HSE06 run on Nb5Ag3 (No. 35), on the lattice of W5Ag3 finished: theoretical band gap = 0.00 eV
HSE06 run on CaLaAlGeO6 (No. 146) finished: theoretical band gap = 5.68 eV
GAM run on chalcopyrite MgSiN2, +4.5% uniaxial strain along [110] finished: theoretical band gap = 3.84 eV [measured: unstrained MgSiN2 (wurtzite-type superstructure, orthorhombic, Pna21): band gap 5.6 eV (powder, X-ray absorption and emission spectroscopy)]
G0W0 with spin-orbit coupling run on SbAsSe3 (Pnma) finished: theoretical band gap = 0.97 eV
rSCAN run on AgSn2 (No. 225) finished: theoretical band gap = 0.00 eV
HSE12+SOC run on GeIn2Te4 (R3m) finished: theoretical band gap = 0.00 eV
HSE06+D3(BJ) run on monoclinic VTe2 (C2/m) finished: theoretical band gap = 0.00 eV
r2SCAN run on MgMn2B6 (Immm) finished: theoretical band gap = 0.00 eV
HSE12 run on Cs2LaLuS4 (No. 164) finished: theoretical band gap = 3.45 eV
r2SCAN+U run on Rb2Cu(CO3)2 (No. 43) finished: theoretical band gap = 2.04 eV
HSEsol run on yellow-phase CsSnI3 finished: theoretical band gap = 2.57 eV
r2SCAN+U run on Li4MnRhO6 (No. 5) finished: theoretical band gap = 0.25 eV
r2SCAN run on La2YCo2B2N3 (No. 139) finished: theoretical band gap = 0.00 eV
HSE06+D3(BJ) run on C3F6 (No. 2), at 4 GPa finished: theoretical band gap = 6.54 eV
HSE06 run on In6SnTe10 (No. 5) finished: theoretical band gap = 1.46 eV
HSE06 run on Sc2WH6 (No. 225) finished: theoretical band gap = 1.52 eV
HSE06 run on SiO2 (No. 179) finished: theoretical band gap = 7.39 eV [measured: SiO2 (amorphous, fused silica): band gap 9.0 eV (298 K)]
r2SCAN run on SrRhNiBiSb (No. 129), 1 + 1 superlattice finished: theoretical band gap = 0.00 eV
LDA run on Mg2Ir2Ga3 (No. 12), +1.2% biaxial strain in the (001) plane finished: theoretical band gap = 0.00 eV
HSE06 run on Li2CuH3 (No. 15) finished: theoretical band gap = 2.77 eV
r2SCAN+rVV10 run on KTe2I8 (No. 12) finished: theoretical band gap = 0.00 eV
HSE06@PBE run on InAlSb2 (No. 160), (11-20) face, 4.5 Å film finished: theoretical band gap = 1.79 eV
HSE06+D3 run on Ag2MgSnTe4 (No. 82) finished: theoretical band gap = 1.24 eV
LDA run on 15R-ZnS, +4.5% biaxial strain in the (0001) plane finished: theoretical band gap = 1.47 eV [measured: unstrained ZnS (zincblende, F-43m): band gap 3.68 eV (300 K)]